First-principles data

Formula, Space group, System, Functional, Remark, Result, lab value
CsAgICl, #36, -, r²SCAN, -, crystallographic density D_x 4.64 g/cm³; energy relative to competing phases 36 meV per atom; cohesive energy 2.77 eV per atom, -
NiMn2O4 (nickel manganite), #74, -, r²SCAN+U, -, crystallographic density D_x 5.21 g/cm³, -
NbP4, #15, -, GGA-PBEsol, -, "direction-averaged CLTE (PBEsol, full QHA, T = 300 K) 5.3 ×10⁻⁶ K⁻¹; PBEsol percentage of the other modes' thermal expansion cancelled at 300 K by phonons that stiffen on expansion 3 %", -
Ba2BiInSe5, #36, -, r²SCAN+rVV10, -, crystallographic density D_x 6.04 g/cm³; energy relative to competing phases -24 meV per atom; cohesive energy 4.03 eV per atom, "density = 6.049 g/cm³ (single crystal, 293 K, X-ray density, single-crystal X-ray diffraction)"
ScAlO3 (scandium aluminate), #8, (100)-plane biaxial strain: +0.75%, PET-OMat-S+D3(BJ) (machine-learned potential), -, strain energy E_s 0.799 meV per atom; mean in-plane stress σ_∥ (positive = tensile) 1.537 GPa, -
TcP2O7, #122, -, r²SCAN, -, crystallographic density D_x 3.65 g/cm³; energy relative to competing phases 111 meV per atom; cohesive energy 5.32 eV per atom, -
ZrTiSiGe, #6, "neutral C interstitial defect, 32-site supercell, all Δμ = 0 relative to the elemental phases", r²SCAN, doubtful: it includes the strain energy of another functional's geometry, E_form 1.85 eV, -
δ′-niobium nitride, #194, (0001)-plane biaxial strain: +2.4%, GGA-PBEsol, -, electron-phonon resistivity at 300 K 16.0 micro-ohm cm, unstrained NbN (phase not stated): resistivity = 58 μΩ cm
Pb2ZnMoO6, #160, -, r²SCAN, -, formation energy -1.68 eV per atom, -
BaGa2O4, I-4, -, HSE06, -, calculated lowest direct bandgap 4.99 eV, -
Mg3(BO3)F3, #176, -, GGA-PBE, -, total magnetic moment per atom 0.00 μB per atom, -
beta-erbium dihydride, #225, -, r²SCAN, -, average volume per atom 11.0 Å³ per atom, volume = 11.20 Å³/atom (diffraction)